- PdGe2 in Cmce: PBEsol volume per atom 17.1 Å³/atom
- Rb2Gd2Te3S in P3m1, No. 156: r2SCAN+rVV10 occupied Te 5s band center relative to the valence band maximum -10.04 eV, Te 5p electron count per atom (filled states) 4.8, occupied Te 5p band center relative to the valence band maximum -1.65 eV, S 3p electron count per atom (filled states) 4.9, occupied S 3p band center relative to the valence band maximum -2.57 eV
- strontium tin sulfide Sr3SnS in Pnma, No. 62: r2SCAN bulk modulus B 34 GPa
- NaMnIBr2 in P2_1/m, No. 11: HSE06 calculated direct band gap 4.33 eV, bandgap calculated with spin–orbit coupling (SOC) 3.74 eV
- Mo2O2BrCl5 in P2_1, No. 4: r2SCAN+U+rVV10 shear modulus 12 GPa, Young modulus 30 GPa
- ReO3 deposited on β-Ga2O3(100): r2SCAN with HSE06 band edges (remark: this method failed its lab check) Schottky barrier height for electrons 3.17 eV, Schottky barrier height for holes 1.01 eV
- iron tungsten nitride FeWN2 in P6_3/mmc, No. 194: r2SCAN hull distance 0.0 meV/atom, cohesive energy 5.96 eV/atom, mass density 11.32 g/cm^3, formation energy with SOC -0.387 eV/atom
- gallium aluminum nitride Ga2Al3N5 in Imm2, No. 44: PBEsol+D3 calculated E_g 3.14 eV [expt.: Al0.6Ga0.4N (alloy, wurtzite, P63mc): band gap = 4.72 eV (film, 295 K, optical transmission)]